DFT-r2SCAN predicts that Be4TeO7 (F-43m) has a volume of 9.1 Å³/atom. In the lab, Be4TeO7 (F-43m) shows a volume of 9.06 Å³/atom (diffraction).

DFT-r2SCAN predicts that cubic CaYGa2 (#225) has a volume of 23.3 Å³/atom.

PET-OMAD-S (machine-learned potential) predicts that monoclinic RbInI4O12 (#5) ((001) plane strained biaxially by -0.5%) has a volume of 16.8 Å³/atom.

DFT-r2SCAN gives monoclinic Rh4Ni3 (#8) (under an applied pressure of 5 GPa) a volume of 12.4 Å³/atom.

DFT-r2SCAN predicts that orthorhombic SrAu5Sn2 (#71) has a volume of 22.8 Å³/atom.

DFT-r2SCAN predicts that triclinic SrLa2P2N6 (#2) has a volume of 15.4 Å³/atom.

DFT-r2SCAN gives LaCo2Ga (R-3m) a volume of 19.6 Å³/atom.

HSE06+D3(BJ) gives triclinic C6H8N3O5Re (#2) (under an applied pressure of 6 GPa) a volume of 8.3 Å³/atom. In the lab, C6H8N3O5Re (P-1) at ambient pressure shows a volume of 10.56 Å³/atom (292 K, diffraction).